First-principles data

Formula & Symmetry & Case & Functional & Remark & Result & experimental value \\
\hline
rhombohedral ordered Mg0.5Cd0.5O & R-3m & - & PBEsol+D3(BJ) & - & static k value 14.0 & - \\
monoclinic MnNi3Ge2 & P21/m & (101) surface plane & DFT-r2SCAN & - & workfunction 4.52 eV & - \\
RbTe & Pbam & - & DFT-r2SCAN & - & elastic-constant Debye temperature TD 137.4 K & - \\
Li3CuI4 & I-42m & - & r²SCAN+rVV10 & - & effective mass of electrons in the (001) plane 0.33 mₑ; effective electron mass in the c direction 0.35 mₑ & - \\
tetragonal Sr2PdAg & P4/mmm & (110) surface plane, 5.3 Å thick film & DFT-r2SCAN & doubtful & density of states within about 0.2 eV of the Fermi energy 0.479 states/eV per atom & - \\
monoclinic Y6SnGe2Se3 & C2/m & - & r²SCAN+rVV10 & - & interband imaginary permittivity ε″ at 3 eV 8.7; interband imaginary permittivity ε″ at 5 eV 7.2 & - \\
NdOs2B2 & Fddd & - & DFT-r2SCAN & - & interband imaginary permittivity ε″ at 3 eV 13; interband imaginary permittivity ε″ at 5 eV 9.2 & - \\
SrMgSe2 & R-3m & at 600 K & r²SCAN+rVV10 & - & median MFP of heat-carrying phonons 5.0 nm; median vg of heat-carrying phonons 2.2 km s⁻¹; median lifetime of heat-carrying phonons 2.3 ps & - \\
Na(110) on NiB(010), coincidence cell 2 & - & - & r²SCAN+rVV10 & - & ideal work of separation (W_sep) 1.46 J m⁻²; minimum distance across the interface d_min 2.75 Å; contact potential difference Φ(Na) − Φ(NiB) -2.19 eV & - \\
β′-AuZn & - & - & DFT-r2SCAN & - & volume 15.6 Å^3/atom & volume 15.58 Å³/atom (diffraction) \\
trigonal CsFe(SeO4)2 & P-3m1 & - & r²SCAN+U & has imaginary modes; without LO-TO splitting & highest-frequency Γ mode without LO–TO splitting 979 cm⁻¹ & - \\
NiRh3Al4 & P4/mmm & - & DFT-r2SCAN & - & real permittivity ε′ at 633 nm -1.3; imaginary dielectric function ε2(633 nm) 13 & - \\
rhombohedral NaCdCl3 & R-3 & - & r²SCAN+rVV10 & - & ΔE_hull 6 meV/atom; E_coh per atom 2.99 eV/atom; mass per unit volume 3.32 g cm⁻³ & - \\
Ta3Se2S4 & P3m1 & - & r²SCAN+rVV10 & - & slope of ln(magnetic moment) vs. ln(volume) 0.38; bulk modulus (K) 35.3 GPa & - \\
orthorhombic LaAlSe2 & Pmn21 & - & DFT-r2SCAN & - & minimum optical phonon frequency ω_min at the Γ point (imaginary modes negative) 57.31 cm⁻¹ & - \\
triclinic ordered KI0.25Cl1.75 & P1 & - & DFT-r2SCAN & - & formation energy from the elements -1.45 eV/atom & - \\